DFT results

When ZrNI (No. 15) is calculated with r2SCAN+rVV10 (remark: without LO-TO splitting), the highest zone-center phonon is 657 cm⁻¹.
When AlB2-type MgB<sub>2</sub> (No. 191) (-2.4% equibiaxial strain in (11-20), other strain components zero) is calculated with DFT (PBEsol) (remark: without LO-TO splitting), the highest zone-center phonon is 716 cm⁻¹.
We ran RPBE+D3 on BaB<sub>6</sub> (No. 221) (remark: without LO-TO splitting) and found that its highest zone-center phonon is 1111 cm⁻¹.
We ran r2SCAN meta-GGA on baddeleyite-type ScOF (remark: without LO-TO splitting) and found that its highest zone-center phonon is 677 cm⁻¹.
We ran r2SCAN+rVV10 on Cs<sub>2</sub>NaBiCl<sub>6</sub> (No. 164) (remark: without LO-TO splitting) and found that its highest zone-center phonon is 262 cm⁻¹. In the lab, Cs2NaBiCl6 (Fm-3m) shows a highest zone-centre phonon of 286 cm⁻¹ (film, Raman).
When Ti<sub>2</sub>CuAg (No. 123) is calculated with r2SCAN meta-GGA (remark: without LO-TO splitting), the highest zone-center phonon is 227 cm⁻¹.
When ScTaO<sub>4</sub> (No. 109) is calculated with r2SCAN meta-GGA (remark: without LO-TO splitting), the highest zone-center phonon is 846 cm⁻¹.
When cubic CsK<sub>2</sub>Sb is calculated with DFT (PBEsol) (remark: without LO-TO splitting), the highest zone-center phonon is 110 cm⁻¹.
We ran r2SCAN+rVV10 on NaSnCl<sub>3</sub> (No. 33) (remark: without LO-TO splitting) and found that its highest zone-center phonon is 254 cm⁻¹.
We ran MACE-MPA-0 (machine-learned potential) on WSiC<sub>2</sub> (No. 115) (remark: without LO-TO splitting) and found that its highest zone-center phonon is 698 cm⁻¹.
When AlBNP (P3m1) (at 8 GPa) is calculated with DFT (PBEsol) (remark: without LO-TO splitting), the highest zone-center phonon is 897 cm⁻¹.
When KVTeO6 (Pnma) is calculated with r2SCAN+rVV10 (remark: without LO-TO splitting), the highest zone-center phonon is 1015 cm⁻¹.
We ran r2SCAN+rVV10 on PbSc2Br4Cl4 (C2/m) (remark: without LO-TO splitting) and found that its highest zone-center phonon is 335 cm⁻¹.
We ran DFT (PBEsol) on α-Hf (under 6 GPa) (remark: without LO-TO splitting) and found that its highest zone-center phonon is 123 cm⁻¹.
We ran r2SCAN+rVV10 on Cs<sub>2</sub>RbAu<sub>3</sub>P<sub>2</sub> (No. 166) (remark: without LO-TO splitting) and found that its highest zone-center phonon is 325 cm⁻¹.
When LiV2ReO9 (P-3m1) is calculated with r2SCAN meta-GGA (remark: without LO-TO splitting), the highest zone-center phonon is 1090 cm⁻¹.
When TaWNb2 (F-43m) is calculated with DFT (PBEsol) (remark: without LO-TO splitting), the highest zone-center phonon is 230 cm⁻¹.
When Te2SeO7 (Pnma) is calculated with r2SCAN+D4 (remark: without LO-TO splitting), the highest zone-center phonon is 986 cm⁻¹.
We ran PET-OMat-S (machine-learned potential) on AlZrC2 (R-3m) (remark: without LO-TO splitting) and found that its highest zone-center phonon is 583 cm⁻¹.
When MoAs (I41md) is calculated with PET-OMAD-S (machine-learned potential) (remark: without LO-TO splitting), the highest zone-center phonon is 284 cm⁻¹.
When hcp Cd (under 1 GPa) is calculated with DFT (PBEsol) (remark: without LO-TO splitting), the highest zone-center phonon is 123 cm⁻¹.
We ran DFT (PBEsol) on ordered In<sub>0.5</sub>Al<sub>0.5</sub>Sb (No. 115) ((001) biaxial strain, ε = -2.25%) (remark: without LO-TO splitting) and found that its highest zone-center phonon is 319 cm⁻¹.
When ZrPtGe (No. 216) is calculated with DFT-LDA (remark: without LO-TO splitting), the highest zone-center phonon is 216 cm⁻¹.
We ran r2SCAN meta-GGA on NaBrCl<sub>4</sub> (No. 127) (remark: without LO-TO splitting) and found that its highest zone-center phonon is 294 cm⁻¹.
We ran DFT (PBEsol) on GaAl3Sb4 (P3m1) (remark: without LO-TO splitting) and found that its highest zone-center phonon is 324 cm⁻¹.
We ran DFT (PBEsol) on hexagonal TaB<sub>2</sub> (remark: without LO-TO splitting) and found that its highest zone-center phonon is 819 cm⁻¹.
We ran PET-OMAD-S (machine-learned potential) on B20 CoSi (remark: without LO-TO splitting) and found that its highest zone-center phonon is 434 cm⁻¹. Experimentally, CoSi (P213) has a highest zone-centre phonon of 423.4 cm⁻¹ (B20 cubic, single crystal, 40 K, inelastic neutron scattering).
When B1 KF (under 5 GPa) is calculated with PET-OMAD-S (machine-learned potential) (remark: without LO-TO splitting), the highest zone-center phonon is 236 cm⁻¹. Experimentally, KF (Fm-3m) at ambient pressure has a highest zone-centre phonon of 185.8 cm⁻¹.
We ran PET-OMAD-S (machine-learned potential) on L21 TiCu<sub>2</sub>In (remark: without LO-TO splitting) and found that its highest zone-center phonon is 214 cm⁻¹.
When VNbC (No. 119) is calculated with DFT (PBEsol) (remark: without LO-TO splitting), the highest zone-center phonon is 778 cm⁻¹.
We ran DFT-LDA on TaPt<sub>2</sub>Ga (No. 225) (remark: without LO-TO splitting) and found that its highest zone-center phonon is 149 cm⁻¹.
When rhombohedral Al4C3 (R-3m) (+0.75% uniaxial strain along [0001]) is calculated with DFT (PBEsol) (remark: without LO-TO splitting), the highest zone-center phonon is 844 cm⁻¹. Experimentally, Al4C3 (R-3m) has a highest zone-centre phonon of 864 cm⁻¹ (the highest of six Raman-active modes, at room temperature, by Raman spectroscopy, on a powder).